First-principles data

CaPbTe2 (R-3m)
functional: DFT (r2SCAN)
lowest optical phonon at the zone centre (negative if imaginary): 52.66 cm⁻¹
mean linear thermal expansion coefficient at 300 K: 17.57 10⁻⁶/K
thermal expansion coefficient across the c axis at 300 K: 18.78 10⁻⁶/K
thermal expansion coefficient along the c axis at 300 K: 15.16 10⁻⁶/K
mean Grüneisen parameter at 300 K: 1.810
heat capacity at constant pressure at 300 K: 100.56 J/(mol K)

TaW (Cmme, orthorhombic)
functional: DFT (r2SCAN)
lowest optical phonon at the zone centre (negative if imaginary): 92.31 cm⁻¹
mean linear thermal expansion coefficient at 300 K: 5.192 10⁻⁶/K
mean Grüneisen parameter at 300 K: 1.652
heat capacity at constant pressure at 300 K: 49.04 J/(mol K)
entropy at 298.15 K: 70.42 J/(mol K)

Sr2CaS3 (P-3m1, trigonal)
functional: DFT (PBEsol)
lowest optical phonon at the zone centre (negative if imaginary): 92.54 cm⁻¹
mean linear thermal expansion coefficient at 300 K: 13.35 10⁻⁶/K
thermal expansion coefficient across the c axis at 300 K: 13.41 10⁻⁶/K
thermal expansion coefficient along the c axis at 300 K: 13.21 10⁻⁶/K
mean Grüneisen parameter at 300 K: 1.443
heat capacity at constant pressure at 300 K: 143.16 J/(mol K)

WMoRhPt (Pmmm, orthorhombic)
functional: DFT (r2SCAN)
lowest optical phonon at the zone centre (negative if imaginary): 105.7 cm⁻¹
mean linear thermal expansion coefficient at 300 K: 7.216 10⁻⁶/K
mean Grüneisen parameter at 300 K: 2.468
heat capacity at constant pressure at 300 K: 98.32 J/(mol K)
entropy at 298.15 K: 138.32 J/(mol K)

AuCd-type NbPt
functional: DFT (PBEsol)
lowest optical phonon at the zone centre (negative if imaginary): 90.93 cm⁻¹
mean linear thermal expansion coefficient at 300 K: 7.555 10⁻⁶/K
mean Grüneisen parameter at 300 K: 2.274
heat capacity at constant pressure at 300 K: 49.42 J/(mol K)
entropy at 298.15 K: 70.14 J/(mol K)

RhNi (P4/mmm, tetragonal)
functional: PET-OMAD-S (machine-learned potential)
lowest optical phonon at the zone centre (negative if imaginary): 208.4 cm⁻¹
mean linear thermal expansion coefficient at 300 K: 10.01 10⁻⁶/K
thermal expansion coefficient across the c axis at 300 K: 10.97 10⁻⁶/K
thermal expansion coefficient along the c axis at 300 K: 8.092 10⁻⁶/K
mean Grüneisen parameter at 300 K: 2.390
heat capacity at constant pressure at 300 K: 47.40 J/(mol K)

tetragonal scheelite BiVO4
functional: DFT (PBEsol)
lowest optical phonon at the zone centre (negative if imaginary): 73.28 cm⁻¹
mean linear thermal expansion coefficient at 300 K: 11.04 10⁻⁶/K
mean Grüneisen parameter at 300 K: 1.782
heat capacity at constant pressure at 300 K: 118.32 J/(mol K)
entropy at 298.15 K: 136.20 J/(mol K)
measured: BiVO4 (monoclinic, C2/c): linear thermal expansion coefficient = 4.664 10⁻⁶/K (ceramic, 298 to 508 K, dilatometry)

AgSbO3 (C2/m)
functional: DFT (r2SCAN)
lowest optical phonon at the zone centre (negative if imaginary): 63.16 cm⁻¹
mean linear thermal expansion coefficient at 300 K: 6.939 10⁻⁶/K
mean Grüneisen parameter at 300 K: 0.837
heat capacity at constant pressure at 300 K: 96.75 J/(mol K)
entropy at 298.15 K: 117.25 J/(mol K)

full-Heusler TiRu2Si
functional: DFT (PBEsol)
lowest optical phonon at the zone centre (negative if imaginary): 261.2 cm⁻¹
mean linear thermal expansion coefficient at 300 K: 6.492 10⁻⁶/K
mean Grüneisen parameter at 300 K: 1.859
heat capacity at constant pressure at 300 K: 89.52 J/(mol K)
entropy at 298.15 K: 94.04 J/(mol K)

ordered InAs0.2Sb0.8 (I-4m2, tetragonal)
functional: DFT (r2SCAN)
lowest optical phonon at the zone centre (negative if imaginary): 35.68 cm⁻¹
mean linear thermal expansion coefficient at 300 K: 5.083 10⁻⁶/K
mean Grüneisen parameter at 300 K: 0.592
heat capacity at constant pressure at 300 K: 48.34 J/(mol K)
entropy at 298.15 K: 86.96 J/(mol K)

HgBiP (P3m1, trigonal)
functional: DFT (PBEsol)
lowest optical phonon at the zone centre (negative if imaginary): 64.55 cm⁻¹
mean linear thermal expansion coefficient at 300 K: 21.35 10⁻⁶/K
mean Grüneisen parameter at 300 K: 1.590
heat capacity at constant pressure at 300 K: 75.54 J/(mol K)
entropy at 298.15 K: 145.77 J/(mol K)

cubic perovskite BaNbO3, under 5 GPa
functional: PET-OMAD-S (machine-learned potential)
lowest optical phonon at the zone centre (negative if imaginary): 140.5 cm⁻¹
mean linear thermal expansion coefficient at 300 K: 6.168 10⁻⁶/K
mean Grüneisen parameter at 300 K: 1.454
heat capacity at constant pressure at 300 K: 101.65 J/(mol K)
entropy at 298.15 K: 107.65 J/(mol K)

NiAs-type BaO (P63/mmc), started as P63/mmc
functional: PET-OMAD-S (machine-learned potential)
lowest optical phonon at the zone centre (negative if imaginary): 81.20 cm⁻¹
mean linear thermal expansion coefficient at 300 K: 16.65 10⁻⁶/K
thermal expansion coefficient across the c axis at 300 K: 17.25 10⁻⁶/K
thermal expansion coefficient along the c axis at 300 K: 15.47 10⁻⁶/K
mean Grüneisen parameter at 300 K: 1.853
heat capacity at constant pressure at 300 K: 47.86 J/(mol K)
measured: BaO (Fm-3m): linear thermal expansion coefficient = 12.8 10⁻⁶/K, heat capacity = 47.3 J/(mol K) (298.15 K, evaluated compilation); BaO (cubic, Fm-3m): linear thermal expansion coefficient = 17.8 10⁻⁶/K; BaO (rock salt, Fm-3m): Grüneisen parameter = 1.631 (298 K)

ordered Sc0.75Ga0.25N (Pmmm, orthorhombic)
functional: DFT (PBEsol)
lowest optical phonon at the zone centre (negative if imaginary): 102.0 cm⁻¹
mean linear thermal expansion coefficient at 300 K: 9.664 10⁻⁶/K
mean Grüneisen parameter at 300 K: 2.079
heat capacity at constant pressure at 300 K: 39.22 J/(mol K)
entropy at 298.15 K: 34.64 J/(mol K)

TiSi2C3 (P3m1, trigonal)
functional: DFT (PBEsol)
lowest optical phonon at the zone centre (negative if imaginary): 128.4 cm⁻¹
mean linear thermal expansion coefficient at 300 K: 2.233 10⁻⁶/K
thermal expansion coefficient across the c axis at 300 K: 2.013 10⁻⁶/K
thermal expansion coefficient along the c axis at 300 K: 2.673 10⁻⁶/K
mean Grüneisen parameter at 300 K: 0.587
heat capacity at constant pressure at 300 K: 91.92 J/(mol K)

ordered In0.6Al0.4As (I-4m2, tetragonal)
functional: PET-OMAD-S (machine-learned potential)
lowest optical phonon at the zone centre (negative if imaginary): 44.38 cm⁻¹
mean linear thermal expansion coefficient at 300 K: 5.584 10⁻⁶/K
mean Grüneisen parameter at 300 K: 0.659
heat capacity at constant pressure at 300 K: 46.56 J/(mol K)
entropy at 298.15 K: 71.70 J/(mol K)